Computed values

Compound & Symmetry & System & Functional & Remark & Result & measured \\
\hline
Hf$_4$SnSe$_9$Te & Cm & neutral vacant Hf site (VHf) (site 3 of 4), 30-atom host supercell & HSE06+D3(BJ) & - & calculated largest energy gap near the Fermi level 0.487 eV; calculated gap between the highest occupied and lowest unoccupied levels 0.000 eV & - \\
MgZn$_2$S$_2$Se & Cm & neutral vacant Mg site (VMg), 36-atom host supercell & LDA & doubtful: the moment doesn't fit the electron count, so bands are partly filled on this k-mesh & calculated largest energy gap near the Fermi level 2.043 eV; calculated gap between the highest occupied and lowest unoccupied levels 0.000 eV & - \\
Zn$_2$STe & Cm & Se dopant on a Te site (SeTe) (site 2 of 3), 1 of 9 replaced & HSE06 & - & calculated largest energy gap near the Fermi level 1.268 eV; calculated gap between the highest occupied and lowest unoccupied levels 1.268 eV & undoped ZnS0.5Te0.5 (alloy): band gap 2.36 eV \\
BaCaGeS4 & #11 & Br_S (site 1 of 3), 1 out of 16 & HSE06 & - & calculated largest energy gap near the Fermi level 1.277 eV; calculated gap between the highest occupied and lowest unoccupied levels 1.277 eV; net μ$_{spin}$ per cell 1 μB; largest single-site spin moment (m$_{max}$) 0.216 μB & - \\
germanium disulphide & P4$_2$/nmc & C dopant on a Ge site (CGe), 1 of 8 replaced & HSE06+D3(BJ) & - & calculated largest energy gap near the Fermi level 1.572 eV; calculated gap between the highest occupied and lowest unoccupied levels 1.572 eV & undoped GeS2 (amorphous): optical gap 3.15 eV \\
zinc orthosilicate-V & - & - & HSEsol & - & calculated largest energy gap near the Fermi level 4.134 eV; calculated gap between the highest occupied and lowest unoccupied levels 4.134 eV & Zn2SiO4 (willemite, R-3): band gap 5.4 eV \\
La$_2$ScAlO$_6$ & P2$_1$/c & Pb dopant on an Al site (PbAl), 1 of 4 replaced & B3LYP & - & calculated largest energy gap near the Fermi level 2.413 eV; calculated gap between the highest occupied and lowest unoccupied levels 1.088 eV; net μ$_{spin}$ per cell 1 μB; largest single-site spin moment (m$_{max}$) 0.230 μB & - \\
Ba$_2$CePtO$_6$ & Fm$\bar{3}$m & neutral vacant Ce site (VCe), 40-atom host supercell & PBEsol+SOC & doubtful: the moment doesn't fit the electron count, so bands are partly filled on this k-mesh & calculated largest energy gap near the Fermi level 0.912 eV; calculated gap between the highest occupied and lowest unoccupied levels 0.000 eV & - \\
InGaO$_3$ II & - & - & evGW@r²SCAN & - & calculated largest energy gap near the Fermi level 3.812 eV; calculated gap between the highest occupied and lowest unoccupied levels 3.812 eV & InGaO3 (β-Ga2O3 type, C2/m): band gap 3.3 eV (approximate) \\
beta-InSe & P63/mmc & Al substituting for In, 1 in 16 & HSE06+D3(BJ) & - & calculated largest energy gap near the Fermi level 1.297 eV; calculated gap between the highest occupied and lowest unoccupied levels 1.297 eV & undoped InSe (P63/mmc): band gap 1.27 eV (300 K, optical absorption) \\
TiSn$_4$S$_2$Se$_8$ & P3m1 & P dopant on a S site (PS) (site 2 of 2), 1 of 6 replaced & HSE06+D3(BJ) & - & calculated largest energy gap near the Fermi level 0.341 eV; calculated gap between the highest occupied and lowest unoccupied levels 0.000 eV & - \\
silver bismuth tungstate & I$\bar{4}$ & neutral Li interstitial ($\mathrm{Li_{i}}$), 24-atom host supercell & LDA & - & calculated largest energy gap near the Fermi level 2.185 eV; calculated gap between the highest occupied and lowest unoccupied levels 0.000 eV & - \\
Sn$_3$PtS$_4$Se$_4$ & Pm & - & SCAN & - & calculated largest energy gap near the Fermi level 0.833 eV; calculated gap between the highest occupied and lowest unoccupied levels 0.833 eV & - \\
TiSn$_3$S$_6$Se$_2$ & P3m1 & neutral vacant Se site (VSe) (site 1 of 2), 36-atom host supercell & HISS & doubtful: the cells may differ in a second way, such as a distortion that only some of them made, so their differences needn't come from the stated change & calculated largest energy gap near the Fermi level 1.103 eV; calculated gap between the highest occupied and lowest unoccupied levels 1.103 eV & - \\
YS2 & C2/m & Zr substituting for Y, 1 in 8 & N12-SX & - & calculated largest energy gap near the Fermi level 2.002 eV; calculated gap between the highest occupied and lowest unoccupied levels 0.481 eV; net μ$_{spin}$ per cell 0.994 μB; largest single-site spin moment (m$_{max}$) 0.495 μB & - \\
kesterite-type copper zinc tin selenide & - & Sb dopant on a Cu site (SbCu) (site 1 of 2), 1 of 8 replaced & HSE06 & - & calculated largest energy gap near the Fermi level 0.388 eV; calculated gap between the highest occupied and lowest unoccupied levels 0.000 eV & undoped Cu2ZnSnSe4 (kesterite, I-4): band gap 1.0 eV (approximate value) \\